DFT results

At the r2SCAN meta-GGA level, orthorhombic Ba2CuF6 (Cmce, no. 64) shows a calculated minimum direct band gap of 1.67 eV.

At the HSE06 hybrid DFT level, trigonal BiCuSn3Se5 (P3m1, no. 156) shows a calculated minimum direct band gap of 0.11 eV.

At the HSE06 hybrid DFT level, monoclinic Tl2SrF8 (C2/m, no. 12) shows a calculated minimum direct band gap of 4.35 eV, a calculated Eg (with SOC) of 4.27 eV and a calculated direct band gap with SOC of 4.36 eV.

According to HSE06 hybrid DFT, orthorhombic K2RuTaO6 (Cmmm, no. 65) has a calculated minimum direct band gap of 2.32 eV.

At the HSE06 hybrid DFT level, tetragonal ScSnNbO6 (P4_2nm, no. 102) shows a calculated minimum direct band gap of 3.75 eV, a calculated Eg (with SOC) of 3.75 eV and a calculated direct band gap with SOC of 3.75 eV.

At the r2SCAN meta-GGA level, orthorhombic La2BN3 (Pmmn, no. 59) shows a calculated minimum direct band gap of 1.65 eV.

At the HSE06 hybrid DFT level, trigonal FrBiMnCl6 (P312, no. 149) shows a calculated minimum direct band gap of 4.82 eV and a calculated Eg (with SOC) of 3.69 eV.

According to r2SCAN+rVV10, monoclinic C3H3F3LiNO3S (P2_1/c, no. 14) has a calculated minimum direct band gap of 6.76 eV.

According to HSE06 hybrid DFT, HfMo2O8 (P-31c) has a calculated minimum direct band gap of 4.76 eV.

According to HSE06 hybrid DFT, trigonal CaBiTaO6 (P-31c, no. 163) has a calculated minimum direct band gap of 3.29 eV, a calculated Eg (with SOC) of 3.20 eV and a calculated direct band gap with SOC of 3.31 eV.

According to HSE06 hybrid DFT, monoclinic PbPtH2F8 (C2/m, no. 12) has a calculated minimum direct band gap of 4.50 eV, a calculated Eg (with SOC) of 3.97 eV and a calculated direct band gap with SOC of 4.41 eV.

At the HSE06 hybrid DFT level, triclinic Hg2OCl2 (P-1, no. 2) shows a calculated minimum direct band gap of 2.74 eV and a calculated Eg (with SOC) of 2.73 eV.

At the HSE06 hybrid DFT level, orthorhombic MgZnPBr (Pna2_1, no. 33) shows a calculated minimum direct band gap of 3.66 eV, a calculated Eg (with SOC) of 3.65 eV, a ρ of 2.86 g/cm³ and an energy relative to the most stable decomposition products of 96 meV/atom.

At the HSE06 hybrid DFT level, cubic Yb2RuH6 (Fm-3m, no. 225) shows a calculated minimum direct band gap of 1.65 eV, a calculated Eg (with SOC) of 1.07 eV and a calculated direct band gap with SOC of 1.07 eV.

According to r2SCAN+rVV10, monoclinic TlZnInSe3 (P2_1/m, no. 11) has a calculated minimum direct band gap of 1.64 eV and a calculated Eg (with SOC) of 1.11 eV.

According to HSE06 hybrid DFT, rhombohedral TlIn2AcBr6 (R3, no. 146) has a calculated minimum direct band gap of 3.48 eV, a calculated Eg (with SOC) of 3.23 eV and a calculated direct band gap with SOC of 3.31 eV.

At the PBE0 level, vacancy-ordered double perovskite Cs2SnI6 (r2SCAN+rVV10 optimized structure) shows a calculated minimum direct band gap of 1.43 eV.

At the HSE06 hybrid DFT level, monoclinic TlTiSbO4 (P2_1/m, no. 11) shows a calculated minimum direct band gap of 4.23 eV, a calculated Eg (with SOC) of 4.00 eV and a calculated direct band gap with SOC of 4.14 eV.

At the HSE06 hybrid DFT level, clinopyroxene NaScGe2O6 shows a calculated minimum direct band gap of 5.69 eV and a calculated Eg (with SOC) of 5.63 eV.

According to HSE06 hybrid DFT, monoclinic K2AgF5 (C2/c, no. 15) has a calculated minimum direct band gap of 2.32 eV.

At the r2SCAN meta-GGA level, orthorhombic PbIn2O5 (Cmcm, no. 63) shows a calculated minimum direct band gap of 0.97 eV and a calculated Eg (with SOC) of 0.82 eV.

According to HSE06 hybrid DFT, monoclinic Na3TmSc2Se6 (C2/m, no. 12) (remark: 4f levels left out) has a calculated minimum direct band gap of 2.99 eV.

According to HSE06 hybrid DFT, monoclinic FePdBr6 (C2/m, no. 12) has a calculated minimum direct band gap of 1.12 eV.

According to HSE06 hybrid DFT, tetragonal Ag(XeF2)2(PF6) (I4/mcm, no. 140) has a calculated minimum direct band gap of 2.86 eV, a calculated Eg (with SOC) of 2.66 eV and a calculated direct band gap with SOC of 2.83 eV.

At the HSE06 hybrid DFT level, tetragonal GdZnAsO (P4/nmm, no. 129) shows a calculated minimum direct band gap of 1.78 eV.

According to HSE06 hybrid DFT, vergasovaite (Cu3MoO5(SO4)) has a calculated minimum direct band gap of 3.59 eV.

At the GW (G₀W₀@r2SCAN) level, orthorhombic CaSc2O4 (Pnma, no. 62) shows a calculated minimum direct band gap of 6.08 eV, a quasi-particle pole strength at the valence band top of 0.77 and a QP weight at the CBM of 0.81.

According to HSE06 hybrid DFT, spinel Lu2CdSe4 has a calculated minimum direct band gap of 1.51 eV, a calculated Eg (with SOC) of 1.34 eV and a calculated direct band gap with SOC of 1.34 eV.

At the r2SCAN meta-GGA level, paramelaconite (Cu4O3) shows a calculated minimum direct band gap of 0.72 eV. Experiment gives Cu4O3 (paramelaconite, I41/amd) a smallest direct gap of 1.37 eV (film, 300 K, UV-Vis-NIR transmission and reflectance).

At the HSE06 hybrid DFT level, cubic ScRhZn4 (F-43m, no. 216) shows a calculated minimum direct band gap of 0.87 eV and a calculated Eg (with SOC) of 0.54 eV.

At the HSE06 hybrid DFT level, triclinic C11H18N6 (P-1, no. 2) shows a calculated minimum direct band gap of 5.91 eV and a calculated Eg (with SOC) of 5.85 eV.

According to HSE06 hybrid DFT, rhombohedral PaHICl (R3m, no. 160) has a calculated minimum direct band gap of 0.28 eV.